DFT results

CaInMg (space group P-62m) / DFT (r2SCAN) / G-modulus: 29.6 GPa / Young modulus: 71.0 GPa / Poisson's coefficient ν: 0.20 / ρ: 3.69 g/cm³ / bulk modulus B: 38.2 GPa / universal anisotropic index: 0.92
CrB-type SiY(111) surface / DFT (r2SCAN) / surface energy γ: 1.16 J/m^2
Ca5Cu2In (space group I4/mcm) / DFT (r2SCAN) / E_f: -0.24 eV/atom
Ag5Si (space group Amm2) / SOGGA / DOS within ~0.2 eV of E_F: 0.317 states/eV per atom
AlB6BiO18Sr6 (space group R-3) / DFT (r2SCAN) / vib. free energy (50 K): 88 meV per atom / vib. free energy (100 K): 86 meV per atom / vib. free energy (200 K): 76 meV per atom / vib. free energy (298 K): 60 meV per atom / vib. free energy (600 K): -22 meV per atom / vib. free energy (1000 K): -182 meV per atom
Al4BN4Sb (space group R3m) / DFT (r2SCAN) / E_f: -0.93 eV/atom
I4/mmm WSi2(001) on Ia-3 Lu2O3(100) / r2SCAN+rVV10 / minimum atom–atom distance between film and substrate: 1.62 Å / interfacial dipole shift: 0.382 eV
BaO12Sr3Ti4 (space group I4mm) / GW (G₀W₀@r2SCAN) / QP renormalization factor Z_VBM: 0.74 / renormalisation factor Z at the conduction-band minimum: 0.75 / theoretical energy gap including spin-orbit interaction: 3.62 eV [measured: Ba0.25Sr0.75TiO3 (alloy, Pm-3m): band gap = 3.4 eV (film, UV-vis spectrophotometry)]
GaAs/In0.625Ga0.375As0.0625P0.9375 on GaAs(001) / HSE06 with spin–orbit coupling / band offset CBM(second layer) − CBM(first layer): 0.003 eV / band offset VBM(first layer) − VBM(second layer): 0.363 eV / theoretical bandgap of the first layer: 1.304 eV / theoretical bandgap of the second layer: 1.670 eV
BiS3Sb (space group Pnma) / HSE06 with spin–orbit coupling / S (undoped, 900 K): -446 μV/K
Ni2Pt (space group Cmcm) / DFT-PBEsol (remark: without LO-TO splitting) / highest phonon wavenumber at q = 0 (without LO–TO splitting): 257 cm-1
MgHgSi2P4 (space group I-4) / r2SCAN with HSE06 band edges / p-type pinning level above the valence band edge: 0.51 eV / n-type Fermi-level limit below the conduction band edge: 0.21 eV
AgBa2Zn (space group P4/mmm) / DFT (r2SCAN) / width of the hyperbolic region: 0.00 eV / mean ε2 over 800–2500 nm (interband only, no Drude term): 16
Cl6FrRu (space group R-3m) / hybrid DFT (HSE06) / theoretical electronic band gap: 1.50 eV
LiScSeS (space group P3m1), temperature: 300, grain: 20 / Boltzmann equation in PET-MAD, on a structure that the potential relaxed and DFT didn't / orientationally averaged κ_ph at T = 300 K from the BTE with MLIP force constants: 9.99 W/m·K / lattice thermal conductivity along the most conductive direction at 300 K from the Boltzmann transport equation with a machine-learned potential: 11.83 W/m·K / lowest principal lattice thermal conductivity (LTC) at 300 K from a phonon BTE calculation with a machine learning potential (MLP): 6.29 W/m·K / MLIP-based Boltzmann-transport lattice thermal conductivity anisotropy (highest/lowest direction) at 300 K: 1.88 / isotopically pure mean κ_L at 300 K (MLIP, BTE): 10.25 W/m·K / average phonon linewidth as a percentage of frequency at 300 K from a BTE calculation with a machine learning potential (MLP): 1.41 %
AgKO8Ru2 (space group C2/m) / DFT (r2SCAN) / average spin moment per Ru atom including induced moments: 0.99 μB
Sc3ZnAl2 (space group P4/mmm), +3% biaxial strain in the (110) plane, other dimensions held / DFT-PBEsol / softest optical mode frequency at q = 0 (negative if unstable): 107.9 cm-1
FeGeYb (space group C2/m) / DFT (r2SCAN) / average partial charge on ytterbium by Bader partitioning: 1.34 e / average partial charge on iron by Bader partitioning: -0.25 e / average partial charge on germanium by Bader partitioning: -1.09 e
AlAuS2 (space group C2/c) / r2SCAN+rVV10 / electron effective mass m* (in-plane): 0.66 mₑ / electron density-of-states effective mass: 2.6 mₑ / effective density of states at the conduction band edge at 300 K: 1e+20 cm^-3 / energy difference between the first and second conduction bands: 0.00 eV / hole effective mass m_h*: 1.0 mₑ / in-plane hole effective mass: 0.89 mₑ
BeCdP4Sn2 (space group I-4) / DFT (r2SCAN) / energy above the convex hull: 28 meV per atom / cohesive energy E_c: 3.33 eV/atom / ρ: 4.44 g/cm³ / ΔH_f (incl. SOC): -0.210 eV/atom
F6NiSrZn (space group P-31c), evaluated at temperature T = 300 K / r2SCAN+U / upper cut-off frequency enclosing 50% of the integrated spectral thermal conductivity κ(ω) for 100 nm grains: 59 cm-1 / upper cut-off frequency enclosing 90% of the integrated spectral thermal conductivity κ(ω) for 100 nm grains: 148 cm-1
Ga9HfSc2 (space group P4/mmm) / DFT (r2SCAN) / d_NN(Sc–Ga): 2.86 Å / nearest-neighbour Ga–Ga distance: 2.87 Å / d_NN(Hf–Ga): 2.88 Å
CuRb2S4Ta (space group Fddd), free holes / HSE06 with spin–orbit coupling / Seebeck coefficient at 900 K and a carrier concentration of 1e+18 cm⁻³: 810 μV/K / Seebeck coefficient at 900 K and a carrier concentration of 1e+19 cm⁻³: 611 μV/K / Seebeck coefficient at 900 K and a carrier concentration of 1e+20 cm⁻³: 413 μV/K / Seebeck coefficient at 900 K and a carrier concentration of 1e+21 cm⁻³: 215 μV/K
Bi2ClErO4 (space group P4/mmm), Er on the Bi site, at the chemical potential limit most favorable to the defect / r2SCAN with HSE06 band edges (remark: further charges may be stable) / ΔE_f(q = 0) with the Fermi energy at the VBM: 0.42 eV